{"formula": "hexagonal Y₃Mg₃RhPtCu", "sg": "P6̄, hexagonal", "xc": "DFT (r2SCAN)", "remark": "metallic, and in good metals electrons carry most of the heat", "bulk modulus divided by modulus of rigidity": 3.28, "longitudinal acoustic velocity [km s⁻¹]": 4.26, "transverse acoustic velocity [km s⁻¹]": 1.98, "average acoustic velocity [km s⁻¹]": 2.23, "TD [K]": 241, "κ_min [W m-1 K-1]": 0.60}
{"formula": "Mn4RhS8", "sg": "C2/m", "xc": "DFT (r2SCAN)", "bulk modulus divided by modulus of rigidity": 1.49, "longitudinal acoustic velocity [km s⁻¹]": 5.14, "transverse acoustic velocity [km s⁻¹]": 3.06, "average acoustic velocity [km s⁻¹]": 3.39, "TD [K]": 388, "κ_min [W m-1 K-1]": 0.93}
{"formula": "orthorhombic Gd₃Sn₇", "sg": "Cmmm, orthorhombic", "xc": "DFT (r2SCAN)", "remark": "metallic, and in good metals electrons carry most of the heat", "bulk modulus divided by modulus of rigidity": 1.78, "longitudinal acoustic velocity [km s⁻¹]": 3.63, "transverse acoustic velocity [km s⁻¹]": 2.06, "average acoustic velocity [km s⁻¹]": 2.29, "TD [K]": 229, "κ_min [W m-1 K-1]": 0.49}
{"formula": "tetragonal Ti₅PtSb₂", "sg": "I4/mcm, tetragonal", "xc": "DFT (r2SCAN)", "remark": "metallic, and in good metals electrons carry most of the heat", "bulk modulus divided by modulus of rigidity": 2.02, "longitudinal acoustic velocity [km s⁻¹]": 5.31, "transverse acoustic velocity [km s⁻¹]": 2.90, "average acoustic velocity [km s⁻¹]": 3.23, "TD [K]": 368, "κ_min [W m-1 K-1]": 0.90}
{"formula": "hexagonal CaAuGa", "sg": "P6̄m2, hexagonal", "xc": "DFT (r2SCAN)", "remark": "metallic, and in good metals electrons carry most of the heat", "bulk modulus divided by modulus of rigidity": 1.98, "longitudinal acoustic velocity [km s⁻¹]": 3.68, "transverse acoustic velocity [km s⁻¹]": 2.02, "average acoustic velocity [km s⁻¹]": 2.25, "TD [K]": 240, "κ_min [W m-1 K-1]": 0.55}
{"formula": "tetragonal LaAgNb₂O₇", "sg": "I4̄m2, tetragonal", "xc": "DFT (r2SCAN)", "bulk modulus divided by modulus of rigidity": 3.60, "longitudinal acoustic velocity [km s⁻¹]": 5.18, "transverse acoustic velocity [km s⁻¹]": 2.33, "average acoustic velocity [km s⁻¹]": 2.63, "TD [K]": 319, "κ_min [W m-1 K-1]": 0.91}
{"formula": "TbTi2Ga4", "sg": "I4/mmm", "xc": "DFT (r2SCAN)", "remark": "metallic, and in good metals electrons carry most of the heat", "bulk modulus divided by modulus of rigidity": 1.69, "longitudinal acoustic velocity [km s⁻¹]": 5.06, "transverse acoustic velocity [km s⁻¹]": 2.91, "average acoustic velocity [km s⁻¹]": 3.23, "TD [K]": 369, "κ_min [W m-1 K-1]": 0.89}
{"formula": "SrDy2Al2O7", "sg": "I4/mmm", "xc": "DFT (r2SCAN)", "bulk modulus divided by modulus of rigidity": 1.60, "longitudinal acoustic velocity [km s⁻¹]": 6.99, "transverse acoustic velocity [km s⁻¹]": 4.08, "average acoustic velocity [km s⁻¹]": 4.52, "TD [K]": 605, "κ_min [W m-1 K-1]": 1.7, "measured": "mean speed of sound 4.547 km/s (polycrystal, 96.2% dense, ultrasonic), Debye temperature 585 K (polycrystal, 96.2% dense, from elastic constants, ultrasonic sound velocities)"}
{"formula": "hexagonal Mn₃AlC₂", "sg": "P6₃/mmc, hexagonal", "xc": "DFT (r2SCAN)", "remark": "metallic, and in good metals electrons carry most of the heat", "bulk modulus divided by modulus of rigidity": 1.52, "longitudinal acoustic velocity [km s⁻¹]": 7.67, "transverse acoustic velocity [km s⁻¹]": 4.55, "average acoustic velocity [km s⁻¹]": 5.04, "TD [K]": 685, "κ_min [W m-1 K-1]": 1.9}
{"formula": "orthorhombic Sc₃AlC₄", "sg": "Immm, orthorhombic", "xc": "DFT (r2SCAN)", "remark": "metallic, and in good metals electrons carry most of the heat", "bulk modulus divided by modulus of rigidity": 1.27, "longitudinal acoustic velocity [km s⁻¹]": 9.69, "transverse acoustic velocity [km s⁻¹]": 6.01, "average acoustic velocity [km s⁻¹]": 6.63, "TD [K]": 873, "κ_min [W m-1 K-1]": 2.4}
{"formula": "triclinic ordered CuIn₀.₇₅Al₀.₂₅Se₂", "sg": "P1, triclinic", "xc": "DFT (r2SCAN)", "bulk modulus divided by modulus of rigidity": 2.54, "longitudinal acoustic velocity [km s⁻¹]": 4.21, "transverse acoustic velocity [km s⁻¹]": 2.14, "average acoustic velocity [km s⁻¹]": 2.40, "TD [K]": 248, "κ_min [W m-1 K-1]": 0.57}
{"formula": "tetragonal Zr₅Si₃", "sg": "I4/mcm, tetragonal", "xc": "DFT (r2SCAN)", "remark": "metallic, and in good metals electrons carry most of the heat", "bulk modulus divided by modulus of rigidity": 1.63, "longitudinal acoustic velocity [km s⁻¹]": 6.36, "transverse acoustic velocity [km s⁻¹]": 3.70, "average acoustic velocity [km s⁻¹]": 4.10, "TD [K]": 457, "κ_min [W m-1 K-1]": 1.1, "measured": "Zr5Si3 (P63/mcm): Debye temperature 434 K (calorimetric, low-temperature specific heat)"}
{"formula": "rhombohedral (S₈)₃(AsI₃)", "sg": "R3m, rhombohedral", "xc": "r²SCAN+rVV10", "bulk modulus divided by modulus of rigidity": 1.66, "longitudinal acoustic velocity [km s⁻¹]": 2.79, "transverse acoustic velocity [km s⁻¹]": 1.61, "average acoustic velocity [km s⁻¹]": 1.79, "TD [K]": 177, "κ_min [W m-1 K-1]": 0.37}
{"formula": "trigonal LaY₂S₃", "sg": "P3̄m1, trigonal", "xc": "DFT (r2SCAN)", "remark": "metallic, and in good metals electrons carry most of the heat", "bulk modulus divided by modulus of rigidity": 1.99, "longitudinal acoustic velocity [km s⁻¹]": 5.53, "transverse acoustic velocity [km s⁻¹]": 3.04, "average acoustic velocity [km s⁻¹]": 3.39, "TD [K]": 357, "κ_min [W m-1 K-1]": 0.81}
{"formula": "Ba3NiSb2O9", "sg": "P63/mmc", "xc": "r²SCAN+U", "bulk modulus divided by modulus of rigidity": 2.15, "longitudinal acoustic velocity [km s⁻¹]": 5.32, "transverse acoustic velocity [km s⁻¹]": 2.85, "average acoustic velocity [km s⁻¹]": 3.18, "TD [K]": 391, "κ_min [W m-1 K-1]": 1.0}
{"formula": "triclinic C₃₂H₃₀Si₂", "sg": "P1̄, triclinic", "xc": "r²SCAN+rVV10", "bulk modulus divided by modulus of rigidity": 2.23, "longitudinal acoustic velocity [km s⁻¹]": 3.40, "transverse acoustic velocity [km s⁻¹]": 1.80, "average acoustic velocity [km s⁻¹]": 2.01, "TD [K]": 281, "κ_min [W m-1 K-1]": 0.86}